| formula | space group | system | theory | remark | result | experiment |
|---|---|---|---|---|---|---|
| trigonal RbKReF6 | #163 | - | HSE | - | calculated least direct gap 4.94 eV | - |
| HgCdS2 | R3m | - | HSE | - | calculated least direct gap 1.12 eV; calculated band gap with spin-orbit coupling 1.10 eV; calculated least direct gap with spin-orbit coupling 1.10 eV | - |
| monoclinic CrF4 | #15 | - | HSE | - | calculated least direct gap 3.30 eV | - |
| K3Ca2PdO6 | C2/m | - | HSE | - | calculated least direct gap 0.74 eV | - |
| monoclinic YBiO4 | #15 | - | r²SCAN | - | calculated least direct gap 1.34 eV; calculated band gap with spin-orbit coupling 1.26 eV | - |
| orthorhombic MgGa4S7 | #31 | - | HSE | - | calculated least direct gap 3.51 eV; calculated band gap with spin-orbit coupling 3.44 eV | - |
| monoclinic Na3CoPd3O8 | #12 | - | HSE | - | calculated least direct gap 1.63 eV | - |
| orthorhombic LaTiO2N | #46 | - | HSE | - | calculated least direct gap 3.11 eV; calculated band gap with spin-orbit coupling 2.97 eV | - |
| orthorhombic Ba5In4Te4S7 | #44 | - | HSE | - | calculated least direct gap 2.05 eV | band gap = 2.13 eV (optical absorption edge) |
| trigonal RbBiMnI6 | #149 | - | HSE | - | calculated least direct gap 3.46 eV; calculated band gap with spin-orbit coupling 2.42 eV | - |
| monoclinic C10H8N2O4 | #15 | - | r2SCAN+rVV10 | - | calculated least direct gap 2.79 eV | - |
| wurtzite AlN | - | on the r2SCAN structure | DD-r2SCANH | - | calculated least direct gap 6.65 eV | band gap = 6.1 eV (wurtzite, 0 K) |
| Na2SeO4 | Cmcm | - | HSE | - | calculated least direct gap 5.72 eV; calculated band gap with spin-orbit coupling 5.57 eV | - |
| SrRuO3 | Pnma | - | HSE | - | calculated least direct gap 0.83 eV | - |
| triclinic C15H10N2O | #2 | - | HSE | - | calculated least direct gap 3.92 eV; calculated band gap with spin-orbit coupling 3.88 eV | - |
| CsInTe | Pnma | - | HSE | - | calculated least direct gap 1.79 eV | - |
| triclinic SmCuW2O8 | #2 | - | HSE | 4f levels left out | calculated least direct gap 2.62 eV; calculated band gap with spin-orbit coupling 2.54 eV; calculated least direct gap with spin-orbit coupling 2.56 eV | - |
| tetragonal CrTiTaO6 | #102 | - | r2SCAN+U | - | calculated least direct gap 2.37 eV | - |
| SrLa2O4 | R-3m | - | HSE | - | calculated least direct gap 3.71 eV; calculated band gap with spin-orbit coupling 3.53 eV; density 5.13 g/cm³; energy above competing phases 143 meV/atom | - |
| triclinic K2U3O8(IO3)4 | #2 | - | HSE | - | calculated least direct gap 4.06 eV; calculated band gap with spin-orbit coupling 3.59 eV; calculated least direct gap with spin-orbit coupling 3.70 eV | - |
| trigonal Y2Sc4S9 | #165 | - | HSE | - | calculated least direct gap 3.07 eV; calculated band gap with spin-orbit coupling 2.85 eV | - |
| trigonal GaTiO3 | #162 | - | HSE | - | calculated least direct gap 3.38 eV | - |
| cubic perovskite BaZrO3 | - | on the r2SCAN structure | evGW0 | - | calculated least direct gap 5.71 eV | smallest direct gap = 4.89 eV (cubic perovskite, UV-visible transmittance) |
| orthorhombic Cu2P8Se3I2 | #57 | - | HSE | - | calculated least direct gap 2.22 eV; calculated band gap with spin-orbit coupling 2.03 eV; calculated least direct gap with spin-orbit coupling 2.03 eV | - |